Crystal	Space group	Case	observed	Method	Remark	Result
NbRhCo4	F-43m	-	-	DFT-PBEsol	-	lowest q = 0 optical phonon frequency ν_opt (minus sign if imaginary) 102.0 cm^-1
Al3AuSc3Si2	P-62m	-	-	DFT-r2SCAN	-	density of states at the Fermi energy 0.55 per eV per atom
Ni2MgCa2	Immm	-	-	DFT-r2SCAN	-	λ at the reflectance dip 660 nm; reflectance at the dip minimum 56 %
Hg3Sr (10-11) surface	P63/mmc	terminated by 2 Hg over Sr	-	DFT-r2SCAN	-	perpendicular relaxation of the outermost mercury atoms away from the slab's central plane -0.05 Å
BaLi2SiS4	I-42m	at 300 K	-	DFT-r2SCAN	-	phonon frequency below which 50% of the heat is carried 48 cm^-1; phonon frequency below which 90% of the heat is carried 137 cm^-1
VMn2Ru3	P4/mmm	-	-	DFT-r2SCAN	-	calculated band gap 0.00 eV
Zn4ScLa	P6/mmm	-	-	DFT-r2SCAN	-	calculated band gap 0.00 eV
ZrCu2Ge	Cmcm	-	-	DFT-r2SCAN	-	absorptive part ε2 of the interband dielectric function averaged from 800 to 2500 nm 26
AlZn2CuTe4	I-42m	-	-	r2SCAN+rVV10	-	ΔEf -0.47 eV/atom
CuYSrSeS2	Cmcm	-	-	DFT-r2SCAN	-	static dielectric constant ε0 14.4
Zn2V3O8	P1	at 600 K	-	r2SCAN+U	-	median MFP of heat-carrying phonons 33 nm; median vg of heat-carrying phonons 3.6 km/s; thermal-conductivity-weighted median phonon lifetime 9.4 ps
SrCu2(TeO3)2Cl2	P21	-	-	DFT-r2SCAN	-	ΔEf -1.41 eV/atom
Sn2BeMgP4	I-4	-	-	DFT-HSE06	-	calculated minimum direct energy gap 1.96 eV; ρ 3.69 g cm⁻³; formation energy ΔEcp relative to the most competing phases 36 meV/atom
In2Mg3O6	R3m	-	-	SevenNet-l3i5 (machine-learned potential)	-	lowest q = 0 optical phonon frequency ν_opt (minus sign if imaginary) 56.76 cm^-1
HfC2N4	Pbcn	-	-	Boltzmann equation in the hybrid HSE06	-	coherence (tunnelling) conductivity normalised to total κL at 300 K (HSE06 + BTE) 16.06 %; highest-to-lowest directional ratio of lattice thermal conductivity κl at 300 K obtained by solving the BTE with HSE06 1.65; lowest directional lattice thermal conductivity at 300 K from the Boltzmann transport equation with HSE06 1.74 W m⁻¹ K⁻¹; HSE06 mean relative line width of the phonon modes at 300 K from the Peierls-Boltzmann equation 3.46 %; average lattice thermal conductivity at 300 K (HSE06) 2.18 W m⁻¹ K⁻¹
Mg3LaGe2	C2/m	-	-	DFT-r2SCAN	-	450 nm reflectance 55 %; 550 nm reflectance 51 %; 633 nm reflectance 50 %; 650 nm reflectance 49 %
Np2O2S	P-3m1	-	-	r2SCAN shifted to the HSE06 gap	-	calculated onset energy in excess of the band gap Eg 0.06 eV; photon energy hν at the 10 per micron onset of direct absorption 2.23 eV; absorption coefficient at 589 nm from direct transitions 2.1 per μm; ideal solar cell efficiency η (thickness L = 0.5 μm, direct absorption) 20.0 %
P63/mmc WSe2(0001) on P21/c As2Se3(010)	-	-	-	r2SCAN+rVV10	-	W_sep 0.29 J/m^2; shortest film–substrate distance 3.29 Å; interfacial dipole -0.04 eV
YNaSiO4	Pnma	-	-	r2SCAN+U, at the ground state's structure	-	estimated energy separation from the Ce³⁺ 5d state to the conduction band minimum 0.28 eV
beta-CuI	P-3m1	hole carriers	-	r2SCAN+SOC	-	maximum PF/τ at 300 K with a Seebeck coefficient of at least 100 μV/K in magnitude 3.7 ×10¹⁰ W/(m K² s)
BiSnBS4	P21	holes	-	HSE06+SOC	-	peak relaxation-time-normalized power factor at 300 K 7.1 ×10¹⁰ W/(m K² s); peak relaxation-time-normalized power factor at 600 K 14 ×10¹⁰ W/(m K² s); peak relaxation-time-normalized power factor at 900 K 21 ×10¹⁰ W/(m K² s)
Sn4Rh6Sc	P-6m2	-	-	DFT-r2SCAN	-	density of states at the Fermi energy including spin-orbit interaction 0.39 per eV per atom
film of CdZnTe2(112) [P-4m2] [zincblende (110)] on CdSe(110) [F-43m], fit 2	-	-	-	DFT-HSE06	not checked against measurements	valence band offset Ev(film) − Ev(substrate) 0.92 eV; conduction band offset Ec(film) − Ec(substrate) 1.07 eV
Cu4Mg4CdCa	P-1	-	-	DFT-HSE06	-	electronic density of states near the Fermi level (within about 0.2 eV) 0.369 states/eV per atom
defect chalcopyrite Al2CdS4	-	-	-	DFT-r2SCAN	-	conduction-band effective mass 0.30 m_e
IrNi3La2Sb4	P-4m2	-	-	DFT-r2SCAN	-	imaginary dielectric function ε2 (interband only) at 3 eV 11; imaginary dielectric function ε2 (interband only) at 5 eV 7.8
B20 SnRh	-	electron carriers	-	HSE06+SOC	-	Seebeck coefficient at 600 K and a carrier concentration of 1e+18 cm⁻³ 44 μV K⁻¹; Seebeck coefficient at 600 K and a carrier concentration of 1e+19 cm⁻³ 43 μV K⁻¹; Seebeck coefficient at 600 K and a carrier concentration of 1e+20 cm⁻³ 41 μV K⁻¹; Seebeck coefficient at 600 K and a carrier concentration of 1e+21 cm⁻³ -20 μV K⁻¹
cuspidine-type Ga2Pr4O9	-	O(i), in the growth that favours it most	-	r2SCAN with HSE06 band edges	-	charge-state 0 formation energy (EF at the VB maximum) 1.55 eV; charge-state -1 formation energy (EF at the VB maximum) 3.96 eV; charge-state -2 formation energy (EF at the VB maximum) 5.88 eV
glassy Hf-Al-Y-O-N (cation ratio Hf:Al:Y = 56:24:20, N/(N+O) = 0.17)	-	-	-	r2SCAN with HSE06's shift	a learned potential made the glass	calculated optical band gap (Tauc) 4.192 eV; index of refraction (n) for 633 nm light 2.099
CoVAsO6	P-31c	-	-	DFT-HSE06	-	calculated band gap 2.19 eV
Ga2Se2Te	I41md	-	volume 28.26 Å³/atom (diffraction)	DFT-r2SCAN	-	cell volume per atom 29.1 Å³ per atom
NbZr5C6	C2/m	-	-	DFT-r2SCAN	-	unscreened Drude ħω_p 4.35 eV; smallest principal value of unscreened ħω_p 4.24 eV; position of the lowest plasmon resonance 16.31 eV; solar absorptance at zero transmittance 55 %; daylight transmission at 10 nm thickness 32 %; hyperbolic spectral bandwidth Δ(ħω) 0.00 eV